First-principles data

Y(CO3)Cl (P-6m2) by r²SCAN -> net magnetization 0.0 μ_B/atom
K4MgSb2 (R-3m) by HSE -> net magnetization 0.0 μ_B/atom
BaSc3N (Pm-3m) by r²SCAN (remark: the magnetic order is undecided) -> net magnetization 0.1 μ_B/atom
AgZn2InS4 (Pmn21) by r²SCAN -> net magnetization 0.0 μ_B/atom
B32 LiZn by r²SCAN -> net magnetization 0.0 μ_B/atom
Tl7Ni2F11 (Imm2) by r2SCAN+U -> net magnetization 0.0 μ_B/atom
double perovskite Sr2CoFeO6 (Fm-3m) by r²SCAN -> net magnetization 0.7 μ_B/atom; vs lab value: SrFe0.5Co0.5O3 (alloy, Pm-3m): saturation moment per atom 0.6 μB
Pt2IrO6 (C2/m) by r²SCAN -> net magnetization 0.0 μ_B/atom